DFT results

Ba6 Ga1 Mg1 [I4/mmm] | r²SCAN | maximum ρλ over the transport axes 310 ×10⁻¹⁶ Ω m²
N3 Ru1 Ta2 [P-62m] | PBEsol | minimum optical phonon frequency ω_min at the Γ point (imaginary modes negative) 68.66 cm⁻¹
baddeleyite (zirconium dioxide), O monovacancy (VO), 4e site (0.43, 0.17, 0.66) | r2SCAN with HSE06 band edges (remark: further charges may be stable) | (+2/+1) thermodynamic transition level above the valence band edge 3.55 eV | (+2/+1) thermodynamic transition level below the conduction band edge 1.65 eV | (+1/0) thermodynamic transition level above the valence band edge 4.08 eV | donor ionization energy (+1/0) 1.13 eV
Co3 F8 Zn1 [C222], 300 K | r2SCAN+U | median phonon mean free path for heat conduction 20 nm | median group velocity of heat-carrying phonons 2.2 km/s | median τ_ph (heat carriers) 8.7 ps
Ag1 F4 Sr1 [C2/m], 300 K | r²SCAN | phonon frequency below which 50% of the heat is carried for a grain size of 100 nm 61 cm⁻¹ | phonon frequency below which 90% of the heat is carried for a grain size of 100 nm 229 cm⁻¹
Ta2 W5 [R-3m] | LDA (remark: doubtful: it includes the strain energy of another functional's geometry) | E_form -0.1 eV atom⁻¹
Cr1 O6 Ru1 Sr2 [C2/m] | r2SCAN + SOC | orbital moment μ_L of Cr for b-axis magnetisation -0.028 μB
CeCoGe3 [Fmm2] | r²SCAN | cell volume per atom 18 Å3/atom [experiment: CeCoGe3 (I4mm): volume = 18.34 Å³/atom (diffraction)]
Cu1 Rh5 Sc4 [P4/mmm] | r²SCAN | mean Bader effective charge Q_B of Sc 1.56 e | mean Bader effective charge Q_B of Rh -1.26 e | mean Bader effective charge Q_B of Cu 0.05 e
hcp dysprosium | r²SCAN | lightness in the CIE L*a*b* color space 79 | a* value 1 | CIE b* -1 | C* 1
Br4 Cl1 Pd1 [P-1] | r2SCAN+rVV10 shifted to the HSE06 gap | theoretical blueshift of the absorption onset from the bandgap 0.08 eV | lowest photon energy with direct absorption coefficient α_dir ≥ 10 μm⁻¹ 2.16 eV | η_max of an ideal 0.5 μm thick solar cell (direct transitions only) 28.2 %
MgSnS2 [P3m1] | SevenNet-l3i5 (machine-learned potential) | G_Hill 11.32 GPa | Young's modulus (Voigt–Reuss–Hill average) 31.07 GPa | C11 57.86 GPa | C12 29.54 GPa | C13 29.92 GPa | C33 72.83 GPa